Calculated properties

r2SCAN run on Sr₂Ca₂SbBiO (I4mm, #107), +2% [001] uniaxial strain (remark: doubtful: two programs disagree under PBEsol) finished: mean clamped-ion dielectric constant = 7.808, long-wavelength index of refraction (isotropic average) = 2.794
r2SCAN run on scheelite-type strontium molybdate(VI) finished: 11 component of the elastic stiffness tensor in Voigt notation = 124 GPa, 12 component of the elastic stiffness tensor in Voigt notation = 61.6 GPa, 13 component of the elastic stiffness tensor in Voigt notation = 46.5 GPa, 33 component of the elastic stiffness tensor in Voigt notation = 108 GPa, 44 component of the elastic stiffness tensor in Voigt notation = 36.0 GPa, 66 component of the elastic stiffness tensor in Voigt notation = 46.0 GPa [lab value: C11 = 119 GPa (ultrasound velocities), C12 = 62 GPa (ultrasound velocities), C13 = 44.4 GPa (tetragonal), C33 = 104 GPa (ultrasound velocities), C44 = 34.9 GPa (tetragonal, single crystal, 298 K), C66 = 42 GPa (tetragonal, single crystal, 298 K)]
r2SCAN+U run on AgNiF₃ (Pnma, #62) finished: per-atom electron population of the occupied Ag(4d) states = 10, centre of gravity of the occupied Ag 4d states with respect to the top of the valence band = -0.49 eV, per-atom electron population of the occupied Ni(3d) states = 8.1, centre of gravity of the occupied Ni 3d states with respect to the top of the valence band = -2.49 eV, per-atom electron population of the occupied F(2p) states = 5.7, centre of gravity of the occupied F 2p states with respect to the top of the valence band = -3.90 eV
r2SCAN run on RaTiF₆ (R3̄m, #166) finished: m_e* (∥ ab) = 14 mₑ, electron effective mass m_e* along the c direction = 15 mₑ